Calculated properties

DFT (r2SCAN) predicts that MoCoNi2 [I-4m2] has a C11 of 319 GPa, a C12 of 180 GPa, a C13 of 195 GPa, a C33 of 338 GPa, a C44 of 156 GPa and a C66 of 113 GPa.
SCAN predicts that Pb3Ge5 [Amm2] (+2.25% biaxial strain in the (010) plane) has a density of states N(E) averaged over approximately E_F ± 0.2 eV of 0.230 states/eV per atom.
DFT (r2SCAN) gives CdCrSnS4 [Imma] a g(E_F) of 0.25 per eV per atom.
DFT (r2SCAN) predicts that Sr3MgSn6 [R-3c] has a D(E_F) with spin-orbit interaction of 0.43 per eV per atom.
hybrid DFT (HSE06) gives the B_{Al} defect in glassy O-Zr-Al (18.2 at.% Zr and 18.2 at.% Al, balance O) (mean across sites) (remark: this method missed its lab check; a learned potential made the glass; only 1 of 6 sites gave a value) an unrelaxed charge transition level from E_VBM, +1 → 0 in the +1 geometry of 3.53 eV and a vertical defect level below E_c, charge state +1 to 0 of 2.02 eV.
non-SCC DFTB (tight binding) predicts that β-cristobalite silicon(IV) oxide [I-42d] has a mean atomic volume of 14.1 A^3/atom. In the lab, SiO2 (P3221) shows a volume of 13.03 Å³/atom (diffraction).
r²SCAN+U predicts that CoTaNbO6 [P42nm] has a Néel temperature of 0.86 K, a magnetic ordering temperature in the mean-field approximation of 12 K and a Curie–Weiss θ of -8.9 K.
hybrid DFT (HSE06) predicts that Bi3AlSe6 [Cmc21] has a calculated smallest direct band-gap energy E_g,dir of 1.70 eV, a calculated E_gap with SO coupling of 1.14 eV and a calculated minimum direct band gap with spin-orbit coupling of 1.23 eV.